Al4O7Sr in C2/c, (001) surface plane / r2SCAN+rVV10 / surface energy γ: 1.59 J m-2
InIrY2 in P4/mmm, Zn_In, 1 out of 8 / r2SCAN / average DOS within approximately ±0.4 eV of the Fermi level: 0.521 states/eV per atom
Sc2Se3, isolated sheet, parallel bilayer, Se-on-Se stacking / PET-MAD-S 1.6+D3(BJ) (machine-learned potential) / binding energy per unit area between the two layers: 0.242 J m-2
CoGeNa2O4 in Pmn21, at 300 kelvin / r2SCAN+U / a-axis lattice thermal conductivity: 14 W/(m·K) / lattice thermal conductivity along the b axis: 6.1 W/(m·K) / LTC along the c-axis: 9.5 W/(m·K)
Al3AuCa2 in P63/mmc / r2SCAN / 5d-projected electron count per Au site in the occupied bands: 9.6 / normalized first moment of the occupied Au 5d projected density of states about EF: -5.53 eV / 3p-projected electron count per Al site in the occupied bands: 2.8 / normalized first moment of the occupied Al 3p projected density of states about EF: -2.94 eV
Fe2GeSi in P4/mmm, (001) surface plane, ISPIN = 1 / r2SCAN / surface energy γ: 1.36 J m-2
Hf4Ta2Al3C3 in C2/c / r2SCAN / 2p-projected electron count per C site in the occupied bands: 3.3 / normalized first moment of the occupied C 2p projected density of states about EF: -4.04 eV
ZrNbCu in P4/nmm / r2SCAN / electric field gradient (EFG) Vzz at zirconium nuclei: 1.33 ×10²¹ V/m² / asymmetry parameter of the electric field gradient at Zr: 0.00 / modulus of the zirconium nuclear quadrupole coupling e²Qq/h: 5.66 MHz / highest-frequency Zr NQR line: 1.70 MHz / electric field gradient (EFG) Vzz at niobium nuclei: 5.65 ×10²¹ V/m² / asymmetry parameter of the electric field gradient at Nb: 0.00
Sb4Sc5Se in Immm, (001) surface plane, 10.1 Å thick layer / HSE06 / computed Eg: 0.00 eV
CuGa3La4 in P4/mmm / r2SCAN / electric field gradient (EFG) Vzz at copper nuclei: -1.12 ×10²¹ V/m² / asymmetry parameter of the electric field gradient at Cu: 0.00 / modulus of the copper nuclear quadrupole coupling e²Qq/h: 5.97 MHz / highest-frequency Cu NQR line: 2.98 MHz
Nb4O6Sr in P4/mmm / r2SCAN (remark: metallic, and in good metals electrons carry most of the heat) / electronic contribution to the thermal conductivity at room temperature (Wiedemann–Franz law): 19 W/(m·K) / Pugh's ratio B/G: 1.74 / longitudinal sound velocity: 7.49 km/s / transverse speed of sound: 4.27 km/s / average elastic wave velocity vm: 4.75 km/s / Debye temperature (ΘD): 603 K / minimal lattice thermal conductivity (k_min): 1.6 W/(m·K)
GaGeTe in C2/m / LDA (remark: doubtful: differences from other cells or methods may come from unequal k-meshes, smearings or other settings; without LO-TO splitting) / maximum zone-center phonon frequency (no LO-TO splitting): 295 cm-1; vs experimental value: GaGeTe (alpha, trigonal layered, R-3m): highest zone-centre phonon = 296 cm⁻¹ (300 K, Raman scattering)
LuAsO4 in I41/a / HSE06+BSE (remark: doubtful) / Eb^exc of the direct-exciton ground state: 0.631 eV / lowest optically allowed excitonic transition energy: 5.229 eV / refractive index n at 589 nm with electron-hole interaction: 1.968
Cd3S4Zn in Amm2 / r2SCAN / atomic volume: 23.8 Å³ per atom
Fe3AlGe in R-3m, (0001) surface, ending in half a plane of Ge over Fe3Al / r2SCAN / mean in-plane tensile surface stress: 0.9 N/m
CdAlAsSe in R3m, electrons / HSE06 + spin-orbit coupling / 600 K Seebeck coefficient when doped to 1e+18 carriers per cubic centimeter: -318 μV/K / 600 K Seebeck coefficient when doped to 1e+19 carriers per cubic centimeter: -141 μV/K / 600 K Seebeck coefficient when doped to 1e+20 carriers per cubic centimeter: -44 μV/K
C19H16N2O2 in P-1 / r2SCAN+rVV10 shifted to the HSE06 gap / static index of refraction (electronic only): 1.82 / ε_inf: 3.33 / n(589 nm): 1.89 / long-wavelength Δn: 0.459 / birefringence at a wavelength of 589 nm: 0.553 / Abbe no.: 15
BaGdO2 in R-3m / r2SCAN (remark: may be too low, without LO-TO splitting) / high-frequency edge of the phonon DOS: 398 cm-1
CdInLiSe3 in Cm, (001)-plane biaxial strain: +2.4% / MACE-MPA-0 (machine-learned potential) / elastic strain energy: 4.821 meV per atom / mean in-plane stress (negative in compression): 1.126 GPa
BN0.923P0.077 in F-43m, randomly mixed alloy / r2SCAN / mixing energy: 180.6 meV per atom / regular-solution interaction parameter: 5.086 eV per shared site / mass per unit volume: 3.45 g cm⁻³ / excess volume relative to Vegard's law: 1.0 %
Cs2F6K3Tl in C2/m / r2SCAN / mean net atomic charge of Cs from Bader analysis: 0.88 e / mean net atomic charge of K from Bader analysis: 0.88 e / mean net atomic charge of Tl from Bader analysis: 0.81 e / mean net atomic charge of F from Bader analysis: -0.87 e
SrYSe2F in P4/nmm / r2SCAN / electron density-of-states effective mass: 0.82 m0 / effective density of states at the conduction band edge at room temperature: 1.9e+19 cm^-3 / energy difference between the first and second conduction bands: 0.53 eV / hole mass: 1.4 m0 / density of states effective mass of holes: 11 m0 / effective density of states in the valence band at room temperature: 9.1e+20 cm^-3
LaNpO6Rb2 in Fm-3m / r2SCAN shifted to the HSE06 gap + spin-orbit coupling / static index of refraction (electronic only): 2.00 / ε_inf: 3.99 / n(589 nm): 2.06 / photon energy hν at the 1 per micron onset of direct absorption: 3.22 eV / computed energy difference ΔE (absorption onset minus band gap): 0.52 eV / photon energy hν at the 10 per micron onset of direct absorption: 4.41 eV
Ruddlesden-Popper BaFe2La2O7 / r2SCAN / mass per unit volume: 6.61 g cm⁻³ / energy relative to competing phases: -10 meV per atom / atomization energy per atom: 6.09 eV atom⁻¹